Computed values

formula  symmetry  case  functional  result  experiment
TlInS2  I-4m2  -  a learned potential, harmonic, on a structure that the potential relaxed and DFT didn't  MLIP ratio of the top to the bottom of the first phonon gap (1 if gapless) 1.53; zero-point vibrational energy (ZPVE) from a machine-learning interatomic potential 28.4 meV atom⁻¹; vibrational entropy at 298 K from a machine-learning potential 165.2 J/(mol K)  -
La2CBr  #194  -  a learned potential, harmonic, on a structure that the potential relaxed and DFT didn't  MLIP ratio of the top to the bottom of the first phonon gap (1 if gapless) 1.65; zero-point vibrational energy (ZPVE) from a machine-learning interatomic potential 31.9 meV atom⁻¹; vibrational entropy at 298 K from a machine-learning potential 139.6 J/(mol K)  -
KLiCdS2  #160  -  a learned potential, harmonic, on a structure that the potential relaxed and DFT didn't  MLIP ratio of the top to the bottom of the first phonon gap (1 if gapless) 1; zero-point vibrational energy (ZPVE) from a machine-learning interatomic potential 36.8 meV atom⁻¹; vibrational entropy at 298 K from a machine-learning potential 157.0 J/(mol K)  -
NaInSnTe4  #82  element: In  PET-OMAD, harmonic (on a structure that the potential relaxed and DFT didn't)  MLIP ratio of the top to the bottom of the first phonon gap (1 if gapless) 1.22; zero-point vibrational energy (ZPVE) from a machine-learning interatomic potential 19.2 meV atom⁻¹; vibrational entropy at 298 K from a machine-learning potential 340.2 J/(mol K); MLIP harmonic C_V(298 K) 170.1 J/(mol K); centroid of the In partial VDOS from a machine-learned force field (MLFF) 108 cm-1  -
CsLiHgCl4  #82  -  a learned potential, harmonic, on a structure that the potential relaxed and DFT didn't  MLIP ratio of the top to the bottom of the first phonon gap (1 if gapless) 1.15; zero-point vibrational energy (ZPVE) from a machine-learning interatomic potential 26.7 meV atom⁻¹; vibrational entropy at 298 K from a machine-learning potential 299.6 J/(mol K)  -
Mg5TeO6(TeO3)2  #143  -  a learned potential, harmonic, on a structure that the potential relaxed and DFT didn't  MLIP ratio of the top to the bottom of the first phonon gap (1 if gapless) 1.06; zero-point vibrational energy (ZPVE) from a machine-learning interatomic potential 74.4 meV atom⁻¹; vibrational entropy at 298 K from a machine-learning potential 338 J/(mol K)  -
SrPd2As2  P4/mmm  -  PET-MAD, harmonic (on a structure that the potential relaxed and DFT didn't)  MLIP ratio of the top to the bottom of the first phonon gap (1 if gapless) 1; zero-point vibrational energy (ZPVE) from a machine-learning interatomic potential 21.8 meV atom⁻¹; vibrational entropy at 298 K from a machine-learning potential 211.0 J/(mol K); MLIP harmonic C_V(298 K) 121.0 J/(mol K)  SrPd2As2 (I4/mmm): heat capacity = 124 J/(mol K) (300 K, relaxation calorimetry)
AgBe2AlS4  #160  -  a learned potential, harmonic, on a structure that the potential relaxed and DFT didn't  MLIP ratio of the top to the bottom of the first phonon gap (1 if gapless) 1; zero-point vibrational energy (ZPVE) from a machine-learning interatomic potential 59.0 meV atom⁻¹; vibrational entropy at 298 K from a machine-learning potential 189.6 J/(mol K)  -
NaCa4B3O9  P1  -  a learned potential, harmonic, on a structure that the potential relaxed and DFT didn't  MLIP ratio of the top to the bottom of the first phonon gap (1 if gapless) 1.25; zero-point vibrational energy (ZPVE) from a machine-learning interatomic potential 88.9 meV atom⁻¹; vibrational entropy at 298 K from a machine-learning potential 284 J/(mol K)  -
plumbous chloride (PbCl2)  #225  -  PET-MAD, harmonic, on a structure that the potential relaxed and DFT didn't  MLIP ratio of the top to the bottom of the first phonon gap (1 if gapless) 1; zero-point vibrational energy (ZPVE) from a machine-learning interatomic potential 19.6 meV atom⁻¹; vibrational entropy at 298 K from a machine-learning potential 139.2 J/(mol K)  PbCl2 (orthorhombic, Pnma): standard entropy = 136 J/(mol K) (298 K)
SnB2O3F2  #143  element: Sn  a learned potential, harmonic, on a structure that the potential relaxed and DFT didn't  MLIP ratio of the top to the bottom of the first phonon gap (1 if gapless) 1.05; zero-point vibrational energy (ZPVE) from a machine-learning interatomic potential 96.7 meV atom⁻¹; vibrational entropy at 298 K from a machine-learning potential 131.2 J/(mol K); centroid of the Sn partial VDOS from a machine-learned force field (MLFF) 104 cm-1; √⟨u²⟩ per Cartesian direction for Sn at T = 298 K (machine-learned force field) 0.096 Å  -
HfZrH  #67  element: H  PET-MAD, harmonic (on a structure that the potential relaxed and DFT didn't)  MLIP ratio of the top to the bottom of the first phonon gap (1 if gapless) 5.74; zero-point vibrational energy (ZPVE) from a machine-learning interatomic potential 99.9 meV atom⁻¹; vibrational entropy at 298 K from a machine-learning potential 80.7 J/(mol K); MLIP harmonic C_V(298 K) 49.8 J/(mol K); centroid of the H partial VDOS from a machine-learned force field (MLFF) 1366 cm-1; √⟨u²⟩ per Cartesian direction for H at T = 298 K (machine-learned force field) 0.124 Å  -
CaCd2Al2  #139  element: Ca  PET-MAD, harmonic (on a structure that the potential relaxed and DFT didn't)  MLIP ratio of the top to the bottom of the first phonon gap (1 if gapless) 1.41; zero-point vibrational energy (ZPVE) from a machine-learning interatomic potential 28.7 meV atom⁻¹; vibrational entropy at 298 K from a machine-learning potential 185.0 J/(mol K); MLIP harmonic C_V(298 K) 117.5 J/(mol K); centroid of the Ca partial VDOS from a machine-learned force field (MLFF) 130 cm-1; √⟨u²⟩ per Cartesian direction for Ca at T = 298 K (machine-learned force field) 0.120 Å  -
Ti6Nb7Mo3Cu2  P4mm  -  PET-MAD, harmonic, on a structure that the potential relaxed and DFT didn't  MLIP ratio of the top to the bottom of the first phonon gap (1 if gapless) 1; zero-point vibrational energy (ZPVE) from a machine-learning interatomic potential 29.2 meV atom⁻¹; vibrational entropy at 298 K from a machine-learning potential 616 J/(mol K)  -
GaBrCl2  #12  -  PET-MAD, harmonic (on a structure that the potential relaxed and DFT didn't)  MLIP ratio of the top to the bottom of the first phonon gap (1 if gapless) 1.15; zero-point vibrational energy (ZPVE) from a machine-learning interatomic potential 28.3 meV atom⁻¹; vibrational entropy at 298 K from a machine-learning potential 175.2 J/(mol K); MLIP harmonic C_V(298 K) 92.8 J/(mol K)  -
ordered LiSr0.75Ca0.25As  #194  -  a learned potential, harmonic, on a structure that the potential relaxed and DFT didn't  MLIP ratio of the top to the bottom of the first phonon gap (1 if gapless) 1.24; zero-point vibrational energy (ZPVE) from a machine-learning interatomic potential 37.1 meV atom⁻¹; vibrational entropy at 298 K from a machine-learning potential 95.7 J/(mol K)  -